sulvanite Cu₃NbTe₄ (P4̄3m) | DFT-PBEsol | lowest q = 0 optical phonon frequency ν_opt (minus sign if imaginary): 65.31 cm-1 | directionally averaged linear coefficient of thermal expansion (CTE) at 300 K: 11.95 ×10⁻⁶ K⁻¹ | Grüneisen constant γ at 300 K: 0.833 | C_P(T = 300 K): 192.56 J/(mol K) | S(298.15 K): 311.04 J/(mol K)
w-BN (P63mc) | DFT-PBE | S(298.15 K): 6.950 J/(mol K) [observed: BN (P63/mmc): standard entropy 15 J/(mol K) (298.15 K, evaluated compilation)]
SrPb3Se4 (Pm-3m) | DFT-PBEsol | directionally averaged linear coefficient of thermal expansion (CTE) at 300 K: 21.00 ×10⁻⁶ K⁻¹ | Grüneisen constant γ at 300 K: 2.272 | C_P(T = 300 K): 204.40 J/(mol K) | S(298.15 K): 390.48 J/(mol K)
PrAgAs2 (Pnma) | PBEsol, quasi-harmonic to first order, at constant pressure, with the electrons' part, if any | isobaric heat capacity C_p at 300 K (PBEsol): 98.8 J/(mol K)